crystal  space group  functional  remark  result  expt.
tetragonal Ca$_8$As$_5$I  I$\bar{4}$, No. 82  r2SCAN+rVV10  -  energy above hull 2 meV/atom; cohesive energy 3.92 eV/atom; density 3.75 g/cm³; formation energy with spin-orbit coupling -1.455 eV/atom  -
hexagonal Sc$_2$CuAl$_3$  P6$_3$/mmc, No. 194  DFT (r2SCAN)  -  bulk modulus 100 GPa  -
rhombohedral BaMg$_2$Au$_4$Zn  R$\bar{3}$m, No. 166  DFT (r2SCAN)  -  mean Bader charge (Ba) 1.32 e; mean Bader charge (Mg) 1.59 e; mean Bader charge (Au) -1.25 e; mean Bader charge (Zn) 0.50 e  -
monoclinic Pd$_5$Au$_5$In$_2$  C2/m, No. 12  DFT (r2SCAN)  -  colour CIELAB (L*) 81; colour CIELAB (a*) 1; colour CIELAB (b*) 8; colour CIELAB (C*) 8  -
orthorhombic MgMnTiS$_4$  Imma, No. 74  DFT (r2SCAN)  -  mean Bader charge (Mg) 1.68 e; mean Bader charge (Mn) 1.33 e; mean Bader charge (Ti) 1.88 e; mean Bader charge (S) -1.22 e  -
monoclinic RbY$_3$Ag$_2$Te$_6$  C2/m, No. 12  r2SCAN+rVV10  -  electrons per atom (filled shells, Rb 4p) 6.0; band centre from the valence band top (filled shells, Rb 4p) -11.01 eV; electrons per atom (filled shells, Ag 4d) 9.9; band centre from the valence band top (filled shells, Ag 4d) -4.42 eV; electrons per atom (filled shells, Y 4d) 1.9; electrons per atom (filled shells, Te 5s) 1.8  -
tetragonal Mn$_4$Se$_2$STe  I$\bar{4}$2m, No. 121  PBEsol+DMFT  not the ground state  largest lasting moment of a d shell in the paramagnet 4.809 μB; largest instantaneous moment of a d shell 4.828 μB  -
orthorhombic CaZn$_3$O$_4$  Amm2, No. 38  DFT (r2SCAN)  doubtful  hole mass (harmonic mean over directions) 0.844 m_e  -
tetragonal americium(III) oxychloride  P4/nmm, No. 129  DFT (r2SCAN)  -  volume 18.2 Å³/atom  volume = 18.08 Å³/atom (diffraction)
hexagonal Ag$_3$BiO$_4$  P6$_3$/mmc, No. 194  DFT (r2SCAN)  -  magnetic moment 0.00 μB/atom  -
tetragonal Y$_4$Fe$_3$Al$_{16}$  P4/mmm, No. 123  DFT (r2SCAN)  -  shear modulus 67.6 GPa; Young's modulus 162 GPa; Poisson ratio 0.20; density 3.87 g/cm³; hydrostatic bulk modulus 88.4 GPa; universal anisotropy index 0.07  -
tetragonal Y$_3$ScIr$_4$  P4/mmm, No. 123  hybrid DFT (HSE06)  -  formation energy -0.98 eV/atom  -